hexagonal VB2: calculated and measured properties

Resistivity at 300 K: calculated: phonons alone in r2SCAN, at 300 K 8.04 μΩ cm; r²SCAN 8.053 μΩ cm; PBEsol 7.39 μΩ cm | experiment: 13 μΩ cm (295 K, handbook value); 23 μΩ cm (298 K); 16 μΩ cm (AlB2 type, 293 K)
Bulk modulus: calculated: r²SCAN 296 GPa; PBE0 317 GPa; vdW-DF-cx 291 GPa; r2SCANh 308 GPa; r2SCAN+D3 305 GPa; HSE06+D3 336 GPa; revPBE+D3 310 GPa; PBEsol 299.5 GPa; optB88-vdW 280 GPa; PBE 284.5 GPa; HSE06 314 GPa; optB86b-vdW 288 GPa; LDA 315.6 GPa; SCAN 303 GPa | experiment: 286 GPa; 262 GPa (high-pressure X-ray diffraction); 322 GPa
Volume: calculated: r²SCAN 7.753 Å³/atom; rMS-RPBEl 7.872 Å³/atom; WC 7.737 Å³/atom; HSE12s 7.544 Å³/atom; r2SCANh 7.67 Å³/atom; vdW-DF-cx 7.76 Å³/atom; PBEsol 7.665 Å³/atom; B3LYP 7.81 Å³/atom; TPSS 7.718 Å³/atom; PET-OMAD-S (machine-learned potential) 7.662 Å³/atom; rSCAN 7.762 Å³/atom; HSE06 7.617 Å³/atom; PBE 7.85 Å³/atom; PBE0 7.6 Å³/atom | experiment: 7.93 Å³/atom (295 K, diffraction); 7.82 Å³/atom (diffraction)
Lattice constant a: calculated: r²SCAN 2.986 Å; r2SCAN0 2.972 Å; HSE06 2.976 Å; LDA 2.958 Å; r2SCANh 2.98 Å; MS2 2.973 Å; r2SCAN-L 2.987 Å; r2SCAN+rVV10 2.983 Å; PBE0 2.975 Å; vdW-DF3-opt2 2.986 Å; LAK 2.994 Å; PBE 2.996 Å; BLYP 3.007 Å; PBEsol 2.981 Å | experiment: 3.006 Å; 2.998 Å (295 K, diffraction)
Young's modulus: calculated: RPBE 543 GPa; PBE0 644 GPa; PBE+D3 613 GPa; r2SCANh 625 GPa; PET-OMat-S (machine-learned potential) 544.4 GPa; PBE 565.6 GPa; PET-MAD-S 1.6 (machine-learned potential) 540.5 GPa; HSE06 635.5 GPa; PET-OMAD-S (machine-learned potential) 550.4 GPa; LDA 626.3 GPa; PBEsol 599 GPa; r2SCAN+rVV10 604 GPa; BLYP 501 GPa; r²SCAN 597 GPa | experiment: 510 GPa
Formation energy: calculated: PBEsol -0.798 eV/atom; HSE06+D3 -0.867 eV/atom; rev-vdW-DF2 -0.751 eV/atom; LDA -0.808 eV/atom; r2SCAN+D3 -0.802 eV/atom; the RPA on formation and cohesion (on PBE's orbitals) -0.72 eV/atom; TPSS -0.777 eV/atom; HSE06 -0.811 eV/atom; PBE -0.744 eV/atom; optB88-vdW -0.709 eV/atom; HSEsol -0.84 eV/atom; PET-MAD-S 1.6 (machine-learned potential) -0.802 eV/atom; r²SCAN -0.774 eV/atom; TM -0.821 eV/atom | experiment: -203.9 kJ/mol, or -0.7044 eV/atom (formation enthalpy, hexagonal); -203.76 kJ/mol, or -0.70394 eV/atom (formation enthalpy, 298 K)
Density: calculated: revTPSS 5.22 g/cm³; r2SCAN+rVV10 5.2 g/cm³; PBEsol 5.24 g/cm³; PBE 5.117 g/cm³; r²SCAN 5.18 g/cm³ | experiment: 5.07 g/cm³ (hexagonal, theoretical density); 5.1 g/cm³ (AlB2 type, X-ray density)
Lattice thermal conductivity at 300 K: calculated: r²SCAN 100 W/(m K) | experiment: 42 W/(m K) (thermal conductivity, hexagonal); 42.3 W/(m K) (thermal conductivity, 300 K)
Heat capacity at 300 K: calculated: r2SCAN, quasi-harmonic to first order, at constant pressure, with the electrons' part, if any 46.2 J/(K mol VB2); PET-OMAD-S (machine-learned potential) 45.51 J/(K mol VB2); PBE 46.47 J/(K mol VB2); PBEsol 45.57 J/(K mol VB2) | experiment: 46.98 J/(mol K) (heat capacity, AlB2 type)